{"compound": "AgAlTe2", "space_group": "I-42d", "method": "DFT (PBEsol)", "lowest optical phonon at the zone centre (negative if imaginary) [cm⁻¹]": 31.77}
{"compound": "CoNi₂Ga₃", "space_group": "P4/mmm", "system": "at p = 4 GPa", "method": "DFT (PBEsol)", "lowest optical phonon at the zone centre (negative if imaginary) [cm⁻¹]": 114.0}
{"compound": "Cr3Si", "space_group": "Fm-3m", "system": "+1.6% uniaxial strain along [001]", "method": "r2SCAN meta-GGA", "remark": "doubtful", "lowest optical phonon at the zone centre (negative if imaginary) [cm⁻¹]": 205.7}
{"compound": "In₃Al₂AsSb₄", "space_group": "R3m", "system": "-1.5% (0001) biaxial strain, out-of-plane dimension fixed", "method": "DFT (PBEsol)", "lowest optical phonon at the zone centre (negative if imaginary) [cm⁻¹]": 25.55}
{"compound": "NiMoO3", "space_group": "R-3", "system": "+2% biaxial strain in the (0001) plane", "method": "r2SCAN meta-GGA", "lowest optical phonon at the zone centre (negative if imaginary) [cm⁻¹]": -270.7}
{"compound": "In2GaAl3As6", "space_group": "P31m", "method": "DFT (PBEsol)", "lowest optical phonon at the zone centre (negative if imaginary) [cm⁻¹]": 53.55}
{"compound": "La₅Ga₃", "space_group": "P6₃/mcm", "method": "PET-OMAD-S (machine-learned potential)", "lowest optical phonon at the zone centre (negative if imaginary) [cm⁻¹]": -77.45}
{"compound": "Cu₂CdGeS₃Te", "space_group": "Cm", "method": "MACE-MPA-0 (machine-learned potential)", "lowest optical phonon at the zone centre (negative if imaginary) [cm⁻¹]": 50.28}
{"compound": "SrCaSc₄O₈", "space_group": "F4̄3m", "method": "r2SCAN meta-GGA", "lowest optical phonon at the zone centre (negative if imaginary) [cm⁻¹]": 156.2, "mean electronic relative permittivity": 3.804, "long-wavelength refractive index (mean over directions)": 1.950, "birefringence (extraordinary less ordinary index)": 0.000}
{"compound": "CdIn₂S₄", "space_group": "I4̄2m", "system": "sheared by +3% between the [001] and [100] axes", "method": "r2SCAN meta-GGA", "lowest optical phonon at the zone centre (negative if imaginary) [cm⁻¹]": 67.38, "mean electronic relative permittivity": 5.418, "long-wavelength refractive index (mean over directions)": 2.328, "measured": "unstrained CdIn2S4 (Fd-3m): refractive index 2.55; unstrained CdIn2S4 (Fd-3m): electronic permittivity 6.5"}
{"compound": "CaAgSCl", "space_group": "R-3m", "method": "r2SCAN+D3(BJ)", "lowest optical phonon at the zone centre (negative if imaginary) [cm⁻¹]": 54.64}
{"compound": "TiIr2Au", "space_group": "P4/mmm", "method": "PET-OMAD-S (machine-learned potential)", "lowest optical phonon at the zone centre (negative if imaginary) [cm⁻¹]": 108.1}
{"compound": "cubic inverse perovskite Ca₃GeO", "system": "at p = 8 GPa", "method": "MACE-MPA-0 (machine-learned potential)", "lowest optical phonon at the zone centre (negative if imaginary) [cm⁻¹]": 109.0}
{"compound": "Pb₄STe₃", "space_group": "C2/m", "method": "r2SCAN meta-GGA", "lowest optical phonon at the zone centre (negative if imaginary) [cm⁻¹]": -26.29}
{"compound": "Ca₂AsCl", "space_group": "P4/mmm", "method": "vdW-DF2", "lowest optical phonon at the zone centre (negative if imaginary) [cm⁻¹]": 83.35}
{"compound": "CsBaN3O6", "space_group": "R3", "method": "r2SCAN+D4", "lowest optical phonon at the zone centre (negative if imaginary) [cm⁻¹]": 39.95, "mean electronic relative permittivity": 2.379, "long-wavelength refractive index (mean over directions)": 1.542, "birefringence (extraordinary less ordinary index)": 0.038}